Computed values

formula	space group	case	experiment	theory	remark	result
NiTaF$_{6}$	Fm$\bar{3}$m, no. 225	-	-	PBEsol+DMFT	-	maximum long-time d-shell magnetic moment in the paramagnetic phase 1.956 μB; maximum instantaneous local moment of a d shell 1.971 μB
SrLaAgSe$_{3}$	C2/m, no. 12	-0.75% biaxial strain parallel to (010)	-	DFT (PBEsol)	-	computed band gap 0.81 eV
YScP	I4/mmm, no. 139	-	-	DFT (LDA)	-	average volume per atom 19.6 Å³/atom
Au$_{7}$Ga	Fm$\bar{3}$m, no. 225	-	-	DFT (r2SCAN)	-	imaginary part of the interband dielectric function at 0.5 eV 109; imaginary part of the interband dielectric function at 0.75 eV 64; imaginary part of the interband dielectric function at 1 eV 25; imaginary part of the interband dielectric function at 1.25 eV 14; imaginary part of the interband dielectric function at 1.5 eV 12; imaginary part of the interband dielectric function at 2 eV 10
Fe3N	P6322	-	ordered moment = 2.2 μB (powder, for Fe, 4.2 K, time-of-flight neutron diffraction)	DFT (r2SCAN)	-	N(E) within ~0.2 eV of E$_{F}$ 0.597 states/eV per atom; spin polarization near E$_{F}$ -26.41 %; largest single-site spin moment (m$_{max}$) 2.451 μB
YRh$_{2}$(111) (Fd$\bar{3}$m) deposited on SrAgP(0001) (P6$_{3}$/mmc), coincidence cell 2	-	-	-	r2SCAN+rVV10 with HSE06 band edges	this method failed a lab check: a barrier's change between two metals on one substrate	E$_{c}$ − E$_{F}$ at the interface 0.832 eV; E$_{F}$ − E$_{v}$ at the interface 0.111 eV
MgCdZnO$_{3}$	Pna2$_{1}$, no. 33	-	-	DFT (r2SCAN)	-	computed band gap 1.57 eV
ferrous pyrophosphate	P$\bar{1}$, no. 2	-	volume = 11.12 Å³/atom (diffraction)	r2SCAN+U	-	average volume per atom 11.2 Å³/atom